Formula & Symmetry & System & lab value & Functional & Remark & V/N [Å³ per atom] \\
\hline
AuSi & Cmcm, no. 63 & - & - & r²SCAN & - & 19.4 \\
RbCuHfS$_{3}$ & Cmcm, no. 63 & - & - & r2SCAN+rVV10 & - & 21.9 \\
Na$_{2}$MnGeBr$_{6}$ & R3, no. 146 & - & - & r2SCAN+U+rVV10 & - & 27.7 \\
CrSi2 & P4/mmm & - & CrSi2 (P6422): volume = 12.02 Å³/atom (diffraction) & WC & not the ground state & 13.4 \\
Cu3As0.625Sb0.375Se4 & I-42m & random alloy & - & r²SCAN & - & 21.9 \\
SiAs$_{2}$Se$_{5}$ & P-1, no. 2 & - & - & r2SCAN+rVV10 & - & 26.8 \\
Mg2Cd3S5 & R-3m & -1% biaxial strain in the (10-10) plane & - & PET-OMAD-S+D3(BJ) (machine-learned potential) & - & 18.0 \\
W$_{2}$NiPt & Pmmm, no. 47 & - & - & optB88-vdW & - & 14.6 \\